DFT results

Zn7CoSe8 in #216 / r²SCAN / average volume per atom: 22.6 Å3/atom
RbCuMnTe2 in #119, under uniaxial strain of +2.4% in the [001] direction / MACE-MPA-0 (machine-learned potential) / average volume per atom: 30.2 Å3/atom
Ca3ScAlSb4 in #161 / r2SCAN+rVV10 / average volume per atom: 29.0 Å3/atom
Hf2GaGe3 in #38 / r²SCAN / average volume per atom: 17.6 Å3/atom
ZrMn3Pd12 in #123 / r²SCAN / average volume per atom: 15.2 Å3/atom
Ta2W3Ga in #65 / PET-OMAD-S (machine-learned potential) / average volume per atom: 16.0 Å3/atom
CaLaPdZn in #216 / PBEsol / average volume per atom: 23.3 Å3/atom
La2Fe2Al in #65 / r²SCAN / average volume per atom: 23.1 Å3/atom
Au2SnBi2 in P21/m / HSE06 / average volume per atom: 26.8 Å3/atom
6H-SiC in P63mc, -0.5% biaxial strain in the (10-10) plane / r2SCAN+D4 / average volume per atom: 10.2 Å3/atom [experimental value: unstrained SiC (6-layer polytype, P63mc): volume = 10.36 Å³/atom (diffraction)]
Y2CmN3 in #164 / r²SCAN / average volume per atom: 15.1 Å3/atom
SrAlF6 in #225, (001) biaxial strain, ε = +3.6% / r²SCAN / average volume per atom: 19.8 Å3/atom